With DFT-r2SCAN, we obtain for Na3Ni2O4I in P21/m an average volume per atom of 14.4 Å3/atom.
With DFT-r2SCAN, we obtain for Y2Fe11Si6 in R-3m an average volume per atom of 13.2 Å3/atom.
With DFT-PBEsol, we obtain for TiAl2B6 in R-3m an average volume per atom of 8.4 Å3/atom.
Calculations on hexagonal LiI with r²SCAN+rVV10 yield an average volume per atom of 32.1 Å3/atom. As measured, LiI (Fm-3m) has a volume of 27.00 Å³/atom (diffraction).
Calculations on ordered Sc0.5Al0.5N in P4/mmm (+1.2% [110] uniaxial strain) with DFT-PBE yield an average volume per atom of 10.3 Å3/atom.
With r²SCAN+rVV10, we obtain for AgNbCl6 in C2 an average volume per atom of 25.7 Å3/atom.
Calculations on ZrMnAl in Cmcm with DFT-r2SCAN yield an average volume per atom of 17.2 Å3/atom.
With DFT-r2SCAN, we obtain for TiMoRu2As2 in P21/m an average volume per atom of 14.8 Å3/atom.
With r²SCAN+rVV10, we obtain for pretulite (ScPO4) an average volume per atom of 10.4 Å3/atom. In experiments on it, the volume is 10.50 Å³/atom (diffraction).
Calculations on KErTe2 in R-3m with rev-vdW-DF2 yield an average volume per atom of 34.5 Å3/atom. Experimentally, it has a volume of 34.06 Å³/atom (diffraction).
Calculations on ordered FeSe0.5S1.5 in P21 with r²SCAN+rVV10 yield an average volume per atom of 13.7 Å3/atom.
Calculations on antifluorite Na2Se in Fm-3m with DFT (LDA) yield an average volume per atom of 24.5 Å3/atom. Experiment gives it a volume of 26.31 Å³/atom (diffraction).
Calculations on NaPCO in R3m with SevenNet-0 (machine-learned potential) yield an average volume per atom of 22.7 Å3/atom.
Calculations on Ti2FeRuB2 in Pmn21 with DFT-PBEsol yield an average volume per atom of 10.8 Å3/atom.
Calculations on B2O3 in C2 with DFT-r2SCAN yield an average volume per atom of 13.3 Å3/atom. Measurements on B2O3 (P3121) find a volume of 9.05 Å³/atom (diffraction).
Calculations on LiZr2N3 in R3m with DFT-r2SCAN yield an average volume per atom of 12.4 Å3/atom.
Calculations on AlB2-type YB2 in P6/mmm (at p = 4 GPa) with DFT-r2SCAN yield an average volume per atom of 11.9 Å3/atom. Experimentally, YB2 (P6/mmm) at ambient pressure has a volume of 11.98 Å³/atom (diffraction).
Calculations on GeS in P-6m2 with DFT-r2SCAN yield an average volume per atom of 19.8 Å3/atom. In the lab, GeS (Pnma) shows a volume of 20.48 Å³/atom (diffraction).
Calculations on Be2H2O in I-4m2 with DFT-r2SCAN yield an average volume per atom of 8.0 Å3/atom.
Calculations on Pd in Fm-3m with vdW-DF2 yield an average volume per atom of 17.2 Å3/atom. As measured, Pd (Fm-3m) has a volume of 14.71 Å³/atom (diffraction).
With DFT-r2SCAN, we obtain for BaFeO4 in I41/a an average volume per atom of 15.4 Å3/atom. In experiments on BaFeO4 (Pnma), the volume is 15.08 Å³/atom (diffraction).
With DFT-r2SCAN, we obtain for LaAl in Pm-3m an average volume per atom of 27.7 Å3/atom.
Calculations on Heusler LuPd2Sn with LAK yield an average volume per atom of 19.6 Å3/atom. Experiment gives it a volume of 18.34 Å³/atom (diffraction).
Calculations on Ni5Zr3Te6 in P31m with r²SCAN+rVV10 yield an average volume per atom of 21.4 Å3/atom.
Calculations on rock-salt PbSe in Fm-3m with r²SCAN+rVV10 yield an average volume per atom of 28.9 Å3/atom. Experiment gives it a volume of 28.71 Å³/atom (diffraction).
Calculations on CrV(BO3)2 in R-3 with DFT-r2SCAN yield an average volume per atom of 8.8 Å3/atom.
With r²SCAN+rVV10, we obtain for Li3AlCl6 in R3 an average volume per atom of 18.6 Å3/atom.
Calculations on rock-salt KBr in Fm-3m with DFT-PBEsol yield an average volume per atom of 34.8 Å3/atom. Experimentally, it has a volume of 35.94 Å³/atom (diffraction).
Calculations on K3Au3Sb2 in R-3m (-1.5% uniaxial strain along [0001]) with DFT-PBE yield an average volume per atom of 31.8 Å3/atom. Measurements on unstrained K3Au3Sb2 (R-3m) find a volume of 29.83 Å³/atom (diffraction).
Calculations on UMnSbN in P4/nmm with r²SCAN+rVV10 yield an average volume per atom of 18.9 Å3/atom.
With DFT-r2SCAN, we obtain for LaPtPb in P63/mmc an average volume per atom of 25.4 Å3/atom.
Calculations on zinc-blende ZnS with DFT-PBE yield an average volume per atom of 20.2 Å3/atom. In the lab, it shows a volume of 19.84 Å³/atom (diffraction).